First-principles data

Formula	Space group	System	experimental value	Functional	Mean atomic volume [Å^3/atom]
C4H16ClI5N8S4	P21/c	-	volume 16.13 Å³/atom (130 K, diffraction)	r2SCAN+rVV10	15.9
ordered Cd$_{0.25}$Zn$_{0.75}$O	P$\bar{4}$m2	-	-	hybrid DFT (HSE06)	12.9
CdGaSbS	R3m	-0.8% biaxial strain in the (11-20) plane	-	PET-MAD-S 1.6 (machine-learned potential)	26.9
HfRh$_2$AsP	P3m1	1 + 1 superlattice	-	DFT (r2SCAN)	16.3
CsGaS$_3$	P2$_1$/c	-	-	DFT (r2SCAN)	29.9
NdMg$_3$	Fm$\bar{3}$m	-	volume 25.23 Å³/atom (diffraction)	DFT (r2SCAN)	25.4
FeTe$_4$	Cmcm	-	-	r2SCAN+rVV10	26.5
CsPbBr$_3$	I4/mcm	-	CsPbBr3 (Pnma): volume 39.83 Å³/atom (diffraction)	DFT (r2SCAN)	40.7
Au$_3$GaSi	Cmcm	-	-	DFT (r2SCAN)	24.6
SnPb$_5$Se$_5$Te	P3m1	-	-	PET-MAD-S 1.6 (machine-learned potential)	30.2
Ga$_4$GeSb$_2$Te	I$\bar{4}$2m	-	-	r2SCAN+rVV10	27.4
Li$_3$YBi$_2$Se$_6$	C2/m	-	-	DFT (r2SCAN)	24.0
NaIn$_4$Se$_5$	I4/m	-	-	DFT (r2SCAN)	24.4
Mg$_{15}$Al	P$\bar{6}$m2	-	-	DFT (r2SCAN)	22.1
Hg$_5$BeS$_3$Se$_3$	P3m1	-	-	DFT-PBEsol	25.2
ordered Cs$_{0.5}$Rb$_{0.5}$InBr$_4$	I$\bar{4}$	-	-	r2SCAN+rVV10	38.3